DFT results

At the r2SCAN+rVV10 level, La5InS4 in I4/m shows a shortest La–S distance of 2.92 angstrom and a shortest La–In distance of 3.00 angstrom.

According to r2SCAN+U, Rb2UI2Br4 in C2/m has an effective mass of electrons at an angle of 3° to [10−1] of 4.7 m_0, an effective electron mass in the b direction of 11 m_0 and an effective electron mass at 22° to the ab-plane normal of 13 m_0.

According to r2SCAN, Ni6IrPt in P4/mmm has an iridium site moment of 0.81 μ_B and a platinum site moment of 0.31 μ_B.

At the PBEsol level, the (100) BaZn2Bi2 surface in I4/mmm (5.0 Å thick film) shows a N(E) within ~0.2 eV of EF of 0.571 states/eV per atom.

At the r2SCAN level, Mg3Si2 in C2/c shows a stiffness coefficient c46 of -0.5 GPa.

At the r2SCAN+U level, NaLi3CoTeO6 in C2 shows a pressure coefficient of the band gap dE_g/dP of 18.0 meV/GPa, a calculated band-gap deformation potential dE_g/d ln V of -1.68 eV, a calculated dE_g^dir/d ln V of -1.78 eV, a logarithmic volume derivative of the magnetic moment of -0.02 and a bulk modulus of elasticity of 93.3 GPa.

According to BLYP, L21 TiCo2Sn has an atomic volume of 14.7 Å³ per atom. In the lab, it shows a volume of 13.96 Å³/atom (diffraction).

According to r2SCAN, CsYW2O8 in P-3m1 has a Cs-site Vzz of -4.27 ×10²¹ V/m², a quadrupole asymmetry parameter for cesium of 0.00, a magnitude of e²qQ/h at the Cs site of 0.354 MHz, a maximum cesium nuclear quadrupole resonance (NQR) frequency of 0.076 MHz, an Y-site Vzz of -3.07 ×10²¹ V/m² and a quadrupole asymmetry parameter for yttrium of 0.00.

At the r2SCAN level, MgMn2Ga in I4/mmm shows a shear modulus G of 42 GPa and a tensile modulus of 104 GPa.

According to r2SCAN+rVV10, orthorhombic GeS(100) on monoclinic La2Si2O7(001) has a work of separation W_sep of 0.60 J/m^2, a minimum interfacial distance of 1.96 angstrom and an interfacial dipole shift of 1.39 eV.

According to r2SCAN+U, ferrous pseudobrookite (FeTi2O5) has a formation energy from the elements of -2.86 eV atom⁻¹.

According to r2SCAN, YPd6In in P4/mmm has an Y 4d projected DOS at the Fermi level (states/eV per Y atom) of 0.42, a Pd 4d projected DOS at the Fermi level (states/eV per Pd atom) of 0.60, an In 5s projected DOS at the Fermi level (states/eV per In atom) of 0.23 and an In 5p projected DOS at the Fermi level (states/eV per In atom) of 0.15.

At the PBE0 level, a C–Ti defect pair (C(Al)–Ti(Al)) in corundum (Al2O3) (remark: C_Al–Ti_Al(-3) has rearranged away from the named sites; C_Al–Ti_Al(-4) has rearranged away from the named sites; the host may rearrange around C_Al–Ti_Al(-4)) shows a (-4/-3) transition level above the valence band of 6.84 eV.

At the r2SCAN+rVV10 with HSE06 band edges level, an Al monovacancy (V(Al)) in CdAlSbTe in R3m (under the most favorable growth conditions for the defect) (remark: further charges may be stable) shows a defect formation energy of the +1 charge state for EF at the valence band edge of 2.13 eV, a defect formation energy of the 0 charge state for EF at the valence band edge of 2.96 eV, a defect formation energy of the -1 charge state for EF at the valence band edge of 3.42 eV, a defect formation energy of the -2 charge state for EF at the valence band edge of 3.97 eV and a defect formation energy of the -3 charge state for EF at the valence band edge of 5.13 eV.

At the r2SCAN level, open-framework Si (Si24) in Cmcm shows a Si a-axis RMS displacement at 298 K of 0.081 angstrom, a square root of the b-axis mean-square displacement of Si at 298 K of 0.077 angstrom and a 298 K rms displacement ⟨u_c²⟩^(1/2) of silicon atoms of 0.081 angstrom.

According to HSE06 with r2SCAN's spin-orbit shift, BiTeCl on PtTeS has a calculated Eg(PtTeS) of 1.23 eV and a calculated Eg(BiTeCl) of 1.54 eV.

At the r2SCAN+rVV10 shifted to the HSE06 gap level, RbSrErBr6 in P-31c shows a no(589 nm) of 1.74 and a c-axis refractive index at 589 nm of 1.73.

At the r2SCAN level, Mg3Pd4Ga2 in P-3m1 shows a DOS(EF) of 0.36 per eV per atom.

At the r2SCAN+rVV10 with HSE06 band edges level, P63/mmc La(0001) on P21/c ZrO2(110) (remark: this method failed a lab check: a barrier's change between two metals on one substrate) shows an electron Schottky barrier of 0.532 eV and a hole Schottky barrier of 4.67 eV.

At the HSE06+SOC level, the junction between AlGaAs (Al fraction 0.5625) and AlGaAs (Al fraction 0.9375) on a (001) GaAs0.9375Sb0.0625 substrate shows an Ec(Al0.9375Ga0.0625As) - Ec(Al0.5625Ga0.4375As) of -0.183 eV, an Ev(Al0.5625Ga0.4375As) - Ev(Al0.9375Ga0.0625As) of 0.226 eV, a calculated Eg(Al0.5625Ga0.4375As) of 1.924 eV and a calculated Eg(Al0.9375Ga0.0625As) of 1.967 eV.

According to r2SCAN+rVV10, HPO3 in P2_1/c has a formation energy relative to the convex hull of 71 meV per atom, a cohesive energy of 4.73 eV atom⁻¹ and a density of 2.42 g/cm³. Experimentally, HPO3 (phase not stated) has a density of 2.17 g/cm³.

According to r2SCAN, K2TaF7 in Pnma has a Ta-site Vzz of 18.4 ×10²¹ V/m², a quadrupole asymmetry parameter for tantalum of 0.30, a magnitude of e²qQ/h at the Ta site of 1412 MHz and a maximum tantalum nuclear quadrupole resonance (NQR) frequency of 300 MHz.

At the r2SCAN+U level, CrCmO3 in Pnma shows a ⟨q_Bader⟩(Cr) of 1.85 e, an average Bader charge of Cm of 2.11 e and a ⟨q_Bader⟩(O) of -1.32 e.

According to r2SCAN, Mg2SbS in R-3m has a DOS(EF) of 0.24 per eV per atom.